[DFT (PBEsol)] TiFe2Ni4Zn2Al3 [P-3m1]: atomic volume = 11.7 Å³/atom
[MEAM (force field)] V4Ni [C2/m], -1.5% (001) biaxial strain: atomic volume = 12.8 Å³/atom
[DFT (r2SCAN)] Ir2Be2Al [P4/mbm]: atomic volume = 11.4 Å³/atom
[DFT (r2SCAN)] Nb5Si3 [P63/mcm], no spin: atomic volume = 16.2 Å³/atom [experimental value: Nb5Si3 (I4/mcm): volume = 16.03 Å³/atom (diffraction)]
[r²SCAN+D3(BJ)-ATM] Hf3Al [Pm-3n]: atomic volume = 20.3 Å³/atom
[DFT (PBEsol)] Pt3Mn4 [R3], pressure: 10 GPa (remark: not the ground state; doubtful: the cells may be in different spin or electronic states, so their differences needn't come from the stated change): atomic volume = 12.3 Å³/atom
[r²SCAN+rVV10] CrTeSe4 [C2/m]: atomic volume = 24.2 Å³/atom
[DFT (PBEsol)] HfVO4 [I41md]: atomic volume = 11.0 Å³/atom